By experiment, one obtains for H2C2O (P-1, 20 atoms per cell, 118 K, diffraction) a volume of the conventional unit cell of 207.8 Å³.
By experiment, one obtains for CuClLaNb2O7 (orthorhombic layered perovskite, Pbam, Z = 4, 2 K, neutron powder diffraction) a volume of the conventional unit cell of 704.2 Å³.
By experiment, one obtains for Tm2Sn2O7 (pyrochlore, Fd-3m, Z = 8) a volume of the conventional unit cell of 1102 Å³.
Measurements on Li0.5Al2.5O4 (alloy, spinel, P4332, Z = 8, 1:3 Li-Al octahedral order) yield a volume of the conventional unit cell of 493.2 Å³.
By experiment, one obtains for LaFeAsO (ZrCuSiAs type, P4/nmm, Z = 2) a volume of the conventional unit cell of 142.3 Å³.
Measurements on SrSn2Se4 (Fdd2, 224 atoms per cell, 293 K, diffraction) yield a volume of the conventional unit cell of 6493 Å³.
By experiment, one obtains for Fe2Cu3Se6O18 (P21/c, Z = 2, 293 K, diffraction) a volume of the conventional unit cell of 778.4 Å³.
By experiment, one obtains for Bi5NO10 (P21/c, Z = 4, 210 K, diffraction) a volume of the conventional unit cell of 1058 Å³.
By experiment, one obtains for MoH14C6N2Cl5O2 (P-1, Z = 2, 100 K, diffraction) a volume of the conventional unit cell of 725.4 Å³.
By experiment, one obtains for C12H16CdN2O8 (C2/m, 78 atoms per cell, 293 K, diffraction) a volume of the conventional unit cell of 769.4 Å³.
By experiment, one obtains for RbBr (fcc, Fm-3m, Z = 4, 298 K) a volume of the conventional unit cell of 326.9 Å³.
Measurements on SmFe3B4O12 (R32, hexagonal axes, Z = 3, 293 K, diffraction) yield a volume of the conventional unit cell of 601.6 Å³.
By experiment, one obtains for CaZn13 (cF112, Fm-3c, Z = 8) a volume of the conventional unit cell of 1794 Å³.
By experiment, one obtains for FeTiO3 (ilmenite, R-3, hexagonal axes, 30 atoms per cell) a volume of the conventional unit cell of 315.7 Å³.
By experiment, one obtains for Ce2P3Au (Pnma, Z = 4, diffraction) a volume of the conventional unit cell of 525.6 Å³.
Measurements on Ba3W2O9 (R-3c, hexagonal axes, 84 atoms per cell, diffraction) yield a volume of the conventional unit cell of 1243 Å³.